Laboratory data

When MnCoP (Pnma, Z = 4, diffraction) is measured, the unit cell volume is 140 Å³.